Simulation summary

With r2SCAN+rVV10, we obtain for HfTeS [C2/m] a volume of 28 Å³ per atom.
With r²SCAN, we obtain for CuNi2Ti [Pmmn] a plasma energy of 4.2 eV, a root mean square Fermi speed of 0.41 ×10⁶ m/s, a states of both spins at Fermi level of 0.49 per eV per atom, an electron phonon coupling lambda of 0.23, a transport electron phonon coupling of 0.22 and a phonon energy below which half of the transport coupling lies of 22 meV.
With HSE, we obtain for C16H14IN5 [P21] a computed least direct gap of 4.70 eV, a computed band gap with spin-orbit coupling of 4.62 eV and a computed least direct gap with spin-orbit coupling of 4.69 eV.
With r²SCAN, we obtain for a (11-1)-oriented surface of M-NbYO4 (O-terminated, with Y beneath, from the bulk band edges) a surface ionization energy of 5.9 eV.
With r²SCAN, we obtain for Mg3As2 [R-3c] an energy above hull of 69 meV/atom, a cohesive energy of 2.90 eV/atom and a density of 3.28 g/cm³. When Mg3As2 (phase not stated) is measured, the density is 3.15 g/cm³ (298 K).
With r²SCAN, we obtain for Mo3Bi2O12 [C2/c] an elastic constant (C46) of -1.5 GPa.
Calculations on ZnLa4Se2S [P2/m] with r2SCAN+rVV10 yield a wavelength (dip in reflectance) of 440 nm and a reflectance (dip in reflectance) of 17 %.
With HSE, we obtain for a missing Ga atom in NbGaSr2O6 [I4/m] a transition level above valence band (+1/-3) of 1.34 eV and a transition level below conduction band (+1/-3) of 3.62 eV.
Calculations on Zr2LaKO6 [I-42m] with GGA-PBEsol yield a formation energy of -3.3 eV per atom.
With N12, we obtain for a (11-20)-oriented surface of BiSn3LiTe5 [R3m] (8.8 Å slab) a surface ionization energy of 4.3 eV.
Calculations on In4GeSb2Te [I-42m] with r²SCAN yield a lattice constant a of 6.478 Å, a lattice constant c of 12.96 Å, a density of 5.513 g/cm³ and a mean distance to the nearest neighbour of 2.718 Å.
Calculations on Pb on the S site (site 1 of 3) in Cu2C3S3 [P-1] (site fraction 1/12) with r²SCAN yield a substitution energy of 1.8 eV.
Calculations on Sc2Ag5F12 [C2/m] with r²SCAN yield an energy above hull of 58 meV/atom, a cohesive energy of 4.18 eV/atom and a density of 5.50 g/cm³.
With r2SCAN+D3(BJ), we obtain for W4S7Se [Cm] a formation energy of -0.9 eV per atom.
With r²SCAN, we obtain for Ag2PtPdBa8 [P2/m] (remark: metallic, and in good metals electrons carry most of the heat) a bulk over shear modulus of 2.23, a longitudinal sound speed of 2.36 km/s, a transverse sound speed of 1.25 km/s, a mean sound speed of 1.40 km/s, a Debye temperature of 115 K and a minimum lattice thermal conductivity of 0.21 W/(m K).
With GW (G0W0 from r2SCAN), we obtain for BiScWO6 [P-31c] a computed band gap of 2.8 eV.
Calculations on YLaK2O4 [P2/m] with HSE06+BSE yield a reflectance at 589 nm of 9.985 % and a refractive index at 589 nm of 1.924.
Calculations on AgYSeS [Cmm2] with r²SCAN yield an energy above hull of 21 meV/atom, a cohesive energy of 4.61 eV/atom and a density of 5.51 g/cm³.
With r²SCAN, we obtain for SnNb2Hf [P42/mmc] a density of 10.22 g/cm³, an energy above competing phases of 64 meV/atom, a cohesive energy of 5.82 eV/atom and a states at Fermi level of 1.25 per eV per atom.
Calculations on Ta on the Nb site in NiRu2Nb [P4/mmm] (site fraction 1/8) with GGA-PBEsol yield a substitution energy of -0.2 eV.
Calculations on VPd2Au [P4/mmm] (+1.5% uniaxial strain along [100], other dimensions held) with SevenNet-0 (machine-learned potential) yield a lowest optical phonon at the zone centre (negative if imaginary) of 71.37 cm⁻¹.
With r²SCAN, we obtain for NiFeZr2Sb2 [R3m] an elastic constant (C11) of 243 GPa, an elastic constant (C12) of 83.2 GPa, an elastic constant (C13) of 91.4 GPa, an elastic constant (C33) of 235 GPa, an elastic constant (C44) of 90.0 GPa and an elastic constant (C14) of 15.0 GPa.
Calculations on Pd4Ni2Co6Fe3 [Cm] (33% unlike-species pairs, Cm ordering) with GGA-PBEsol yield a density of 9.914 g/cm³, a mean distance to the nearest neighbour of 2.491 Å, a lattice constant a of 4.457 Å, a lattice constant b of 7.727 Å, a lattice constant c of 10.45 Å and a β of the conventional cell of 98.03 °.
Calculations on Fe7La3B2 [R-3m] with r²SCAN yield a states at the Fermi level per eV per atom of its element (La 5d) of 0.47, a states at the Fermi level per eV per atom of its element (La 4f) of 0.085, a states at the Fermi level per eV per atom of its element (Fe 3d) of 0.59 and a states at the Fermi level per eV per atom of its element (B 2p) of 0.13.
With r2SCAN with HSE06 band edges, we obtain for N on the O site in SnSrO3 [Cmcm] (site (0, 0.37, 0.55), multiplicity 8, Wyckoff letter f) (remark: further charges may be stable) a zero phonon line (hole capture at charge -1) of 2.78 eV, a relaxation energy (hole capture at charge -1) of 0.92 eV, a mean phonon energy (hole capture at charge -1) of 48 meV, a lower bound on the Huang Rhys factor (hole capture at charge -1) of 19.1, a classical barrier to nonradiative capture (hole capture at charge -1) of 0.95 eV and an emission peak if radiative (hole capture at charge -1) of 1.87 eV.
Calculations on B1 SrO with r2SCAN+rVV10 yield a density of 5.07 g/cm³, an energy above competing phases of -847 meV/atom and a cohesive energy of 5.44 eV/atom. Measurements on SrO (Fm-3m) find a density of 5.1 g/cm³ (rock-salt) and a cohesive energy of 5.18 eV per atom (with the zero-point motion left in, extrapolated to 0 K, from enthalpies of formation and atomisation).
Calculations on Cu4Pt5Co [P4/mmm] with r²SCAN yield a density of states within about 0.2 eV of the Fermi level of 0.731 states/eV per atom, a spin polarisation near the Fermi level of -18.93 %, a shear modulus (Hill average) of 74.58 GPa, a Young's modulus (Hill average) of 200.5 GPa, an elastic constant C11 of 353.0 GPa and an elastic constant C12 of 133.7 GPa.
With r²SCAN, we obtain for LiLu2CH3 [P63/mmc] a volume of 12 Å³ per atom.
With r²SCAN, we obtain for SrNiF6 [R-3] a static dielectric constant of 6.
With r2SCAN+rVV10, we obtain for Pu2UNa2Se6 [C2/m] a cohesive energy of 4.57 eV/atom, a density of 6.66 g/cm³ and a formation energy with spin-orbit coupling of -1.665 eV/atom.
Calculations on Li2MnSnS4 [Pc] with r²SCAN yield a computed band gap of 2.3 eV.
Calculations on SrMgCu2Zn2 [P-3m1] with r²SCAN yield a field gradient Vzz (Sr) of -4.51 ×10²¹ V/m², a field gradient's asymmetry (Sr) of 0.00, a quadrupole coupling size (Sr) of 33.2 MHz, a highest NQR line (Sr) of 5.54 MHz, a field gradient Vzz (Mg) of 1.07 ×10²¹ V/m² and a field gradient's asymmetry (Mg) of 0.00.